Simulation summary

trigonal LaGa$_{2}$Si$_{2}$ [P$\bar{3}$m1]
functional: BEEF-vdW
volume: 22.2 Å³/atom

tetragonal CrNb$_{5}$O$_{6}$ [P4/mmm]
functional: r²SCAN
shear modulus: 143 GPa
Young's modulus: 357 GPa

orthorhombic SrAgSn [Pnma], 119Sn Mössbauer parameters
functional: r²SCAN
isomer shift against CaSnO3 or SnO2 (Sn): 1.97 mm/s
quadrupole splitting (Sn): -1.01 mm/s
field gradient Vzz (Sn): 12.1 ×10²¹ V/m²
field gradient's asymmetry (Sn): 0.23

trigonal Yb$_{2}$O$_{2}$S (ytterbium oxysulfide) [P$\bar{3}$m1]
functional: HSE
lattice constant a: 3.692 Å
lattice constant c: 6.463 Å
density: 8.928 g/cm³
mean distance to the nearest neighbour: 2.326 Å
shortest distance from S to its first shell of neighbours: 2.815 Å
longest distance from S to its first shell of neighbours: 2.815 Å
measured: a = 3.722 Å (powder XRD), density = 8.69 g/cm³ (X-ray)

Y2Zr [C2/m]
functional: r²SCAN
states at the Fermi level per eV per atom of its element (Y 4d): 0.69
states at the Fermi level per eV per atom of its element (Zr 4d): 0.87

cubic Ca$_{3}$LaBi$_{3}$ [P2$_{1}$3]
functional: HSE
calculated band gap: 1.06 eV

trigonal YCrSeO$_{6}$ [P$\bar{3}$1c]
functional: r2SCAN+U
rms displacement at 298 K (O, c): 0.078 Å
rms displacement at 298 K (O, perpendicular to c): 0.073 Å

tetragonal ScMn$_{3}$Pt$_{12}$ [P4/mmm]
functional: MACE-MPA-0 (machine-learned potential)
formation energy: -0.55 eV/atom

Zr3Cu [Cmcm]
functional: r²SCAN
field gradient Vzz (Cu): 4.94 ×10²¹ V/m²
field gradient's asymmetry (Cu): 0.17
quadrupole coupling size (Cu): 26.3 MHz
highest NQR line (Cu): 13.2 MHz

monoclinic C$_{8}$H$_{8}$Cu$_{2}$N$_{8}$ [P2$_{1}$/c], Si atom occupying a N lattice site (SiN), 4e site (0.32, 0.04, 0.6)
functional: r2SCAN+rVV10 with HSE06 band edges
transition level above valence band (+1/0): 0.97 eV
transition level below conduction band (+1/0): 3.12 eV
transition level above valence band (0/-1): 1.96 eV
transition level below conduction band (0/-1): 2.13 eV

LuFeAl2 [Cmcm]
functional: r²SCAN
formation energy: -0.33 eV/atom

tetragonal BaPtAl$_{6}$ [P4/mmm]
functional: DFT-LDA
density of states within about 0.2 eV of the Fermi level: 0.315 states/eV per atom

VMn2 [I4/mmm]
functional: PET-OMat-S (machine-learned potential)
lowest optical phonon at the zone centre (negative if imaginary): 168.3 cm⁻¹

monoclinic TaNb$_{2}$C$_{3}$ [C2/m]
functional: r²SCAN
mean Bader charge (Ta): 2.04 e
mean Bader charge (Nb): 1.83 e
mean Bader charge (C): -1.90 e

Y4GaTe3 [Cmmm]
functional: r2SCAN+rVV10
reflectance (450 nm): 28 %
reflectance (550 nm): 29 %
reflectance (633 nm): 32 %
reflectance (650 nm): 34 %

BaSrMgAs2 [Cmc21]
functional: r2SCAN+rVV10
mean on site force constant (Ba): 61 N/m
mean on site force constant (Sr): 82 N/m
mean on site force constant (Mg): 80 N/m
mean on site force constant (As): 86 N/m

gamma-Sr$_{2}$GeSe$_{4}$
functional: r2SCAN+rVV10
density: 4.64 g/cm³
energy above competing phases: -12 meV/atom
cohesive energy: 4.18 eV/atom
measured: density = 4.66 g/cm³ (orthorhombic, calculated from lattice parameters)

rhombohedral K$_{3}$Au$_{3}$Sb$_{2}$ [R$\bar{3}$m], K vacancy (VK), direct coordinates 0 0 0.42, Wyckoff symbol 6c
functional: r2SCAN+rVV10 with HSE06 band edges
transition level above valence band (0/-1): 0.02 eV
transition level below conduction band (0/-1): 1.37 eV

tetragonal K$_{2}$NaO(NO$_{2}$) [I4cm]
functional: r²SCAN
mean Bader charge (K): 0.82 e
mean Bader charge (Na): 0.85 e
mean Bader charge (N): 0.42 e
mean Bader charge (O): -0.97 e

film of tetragonal TaAs(001) on TiAl3-type NbGa$_{3}$(001)
functional: r2SCAN+rVV10
shortest distance across: 2.59 Å

tetragonal TiNb$_{14}$In [P4/mmm]
functional: r²SCAN
field gradient Vzz (Ti): -0.84 ×10²¹ V/m²
field gradient's asymmetry (Ti): 0.00
quadrupole coupling size (Ti): 5.01 MHz
highest NQR line (Ti): 1.07 MHz
field gradient Vzz (In): -0.97 ×10²¹ V/m²
field gradient's asymmetry (In): 0.00

Sc4IrPd2Sn [R-3m]
functional: r²SCAN
electrons per atom (filled shells, Sn 5s): 1.4
band centre from the Fermi level (filled shells, Sn 5s): -8.02 eV
electrons per atom (filled shells, Sn 5p): 3.3
band centre from the Fermi level (filled shells, Sn 5p): -2.96 eV

Li2AlGaSe4 [C2]
functional: r²SCAN
volume: 23.2 Å³/atom

cubic BAs [F-43m], Be on B's site next to a vacancy of B
functional: HSE
remark: another spin is within 0.1 eV
net spin moment (charge 0): 0 μB